Calculated properties

When Bi2Sb2SSeTe4 [Cm] (+1% uniaxial strain along [001]) is calculated with HSE06+D3(BJ), the theoretical electronic band gap is 0.77 eV. We ran PET-OMat-S (machine-learned potential) on tetragonal strontium thioaluminate (SrAl2S4) [I422, tetragonal] (remark: without LO-TO splitting) and found that its highest-frequency Γ mode without LO–TO splitting is 499 1/cm. We ran r2SCAN on orthorhombic V2CoPt3 [Cmmm, orthorhombic] and found that its number of electrons in occupied 3d states per V atom is 3.8, its E_F-referenced center of mass of the occupied V 3d partial DOS is -2.10 eV, its number of electrons in occupied 3d states per Co atom is 7.7, its E_F-referenced center of mass of the occupied Co 3d partial DOS is -2.61 eV, its number of electrons in occupied 5d states per Pt atom is 8.9 and its E_F-referenced center of mass of the occupied Pt 5d partial DOS is -4.25 eV. We ran r2SCAN on monoclinic IrPt6Zn [C2/m, monoclinic] and found that its magnetic moment per atom is 0.10 μB/atom. When monoclinic TaPt5 [C2/m, monoclinic] (biaxially strained by +3% in the (001) plane, cell otherwise fixed) is calculated with r2SCAN, the density of states within about 0.2 eV of the Fermi energy is 0.667 states/eV per atom, the energy relative to the unstrained structure is 47.25 meV atom⁻¹ and the average in-plane normal stress (+ tensile, − compressive) is 14.92 GPa. We ran MACE-MPA-0+D3(BJ) (machine-learned potential) on rhombohedral In4Al4NAs7 [R3m, rhombohedral] (at 3 GPa) and found that its lowest optical phonon frequency at Γ (imaginary shown as negative) is 21.43 1/cm. We ran r2SCAN on orthorhombic monostrontium ruthenate (SrRuO3) [Cmmm, orthorhombic] and found that its modulus of rigidity (G) is 74.1 GPa, its modulus of elasticity in tension is 192 GPa, its Poisson's coefficient ν is 0.29, its density is 6.53 g/cm3, its bulk modulus under hydrostatic loading is 151 GPa and its universal elastic anisotropy index is 1.5. Experimentally, SrRuO3 (Pnma) has a shear modulus of 60.1 GPa (sound velocities), a Young's modulus of 161 GPa (sound velocities), a Poisson's ratio of 0.343 (polycrystal, 97% dense, ultrasonic pulse-echo) and a bulk modulus of 171.7 GPa (polycrystal, 97% dense, ultrasonic pulse-echo). Experimentally, SrRuO3 (orthorhombic, Pnma) has a density of 6.484 g/cm³. When monoclinic Ag3(AsO4)2 [P2_1/c, monoclinic] is calculated with r2SCAN, the nearest-neighbour bond length d(As–O) is 1.66 Å and the nearest-neighbour bond length d(Ag–O) is 2.12 Å. We ran r2SCAN+rVV10 on Y4InTe2Se [P2/m] and found that its indium electric field gradient (V_zz) is 5.20 ×10²¹ V/m², its quadrupole asymmetry parameter for indium is 0.23, its abs(C_Q) for In is 97.1 MHz, its highest zero-field quadrupole resonance frequency of the In nuclei is 16.1 MHz, its selenium electric field gradient (V_zz) is -2.81 ×10²¹ V/m² and its quadrupole asymmetry parameter for selenium is 0.22. We ran r2SCAN on Y2Ni3RuAs4 [P-4m2] and found that its 4d-projected local density of states at the Fermi level per eV per yttrium atom is 0.25, its 3d-projected local density of states at the Fermi level per eV per nickel atom is 0.20, its 4d-projected local density of states at the Fermi level per eV per ruthenium atom is 0.56, its 4s-projected local density of states at the Fermi level per eV per arsenic atom is 0.018 and its 4p-projected local density of states at the Fermi level per eV per arsenic atom is 0.13. We ran HSE06 on F on S's site next to a vacancy of S in 2H-MoS2 [P63/mmc] and found that its total magnetization for charge state q = 0 is 1 Bohr magnetons and its total magnetization for charge state q = -1 is 2 Bohr magnetons. We ran r2SCAN on tetragonal Y2TaPt4Ga3 [P-4m2, tetragonal] (remark: metallic, and in good metals electrons carry most of the heat) and found that its K/G is 4.87, its longitudinal sound velocity v_L is 4.00 km/s, its transverse sound velocity is 1.61 km/s, its average sound velocity is 1.82 km/s, its T_Debye is 204 K and its lower limit of lattice thermal conductivity is 0.57 W m⁻¹ K⁻¹. When tetragonal Cs2TiBr2F4 [I4/mmm, tetragonal] is calculated with r2SCAN+rVV10, the cesium electric field gradient (V_zz) is 8.35 ×10²¹ V/m², the quadrupole asymmetry parameter for cesium is 0.00, the abs(C_Q) for Cs is 0.693 MHz, the highest zero-field quadrupole resonance frequency of the Cs nuclei is 0.148 MHz, the titanium electric field gradient (V_zz) is 10.2 ×10²¹ V/m² and the quadrupole asymmetry parameter for titanium is 0.00. We ran r2SCAN+rVV10 shifted to the HSE06 gap on hexagonal RbZnP [P-6m2, hexagonal] and found that its refractive index perpendicular to the c axis at 589 nm is 3.20 and its refractive index n in the crystallographic c direction at λ = 589 nm is 2.33. We ran r2SCAN+U on KMnAlO4 [P2/m] and found that its abs(C_Q) for Mn is 25.1 MHz, its highest zero-field quadrupole resonance frequency of the Mn nuclei is 7.06 MHz, its aluminum electric field gradient (V_zz) is 1.04 ×10²¹ V/m², its quadrupole asymmetry parameter for aluminum is 0.34, its abs(C_Q) for Al is 3.70 MHz and its highest zero-field quadrupole resonance frequency of the Al nuclei is 1.09 MHz. When the (0001) surface of Hf5Si3N [P63/mcm] (ending in half a plane of Hf2N over Hf3Si3) is calculated with r2SCAN, the isotropic part of the surface stress tensor (positive for tension) is 1.1 N/m.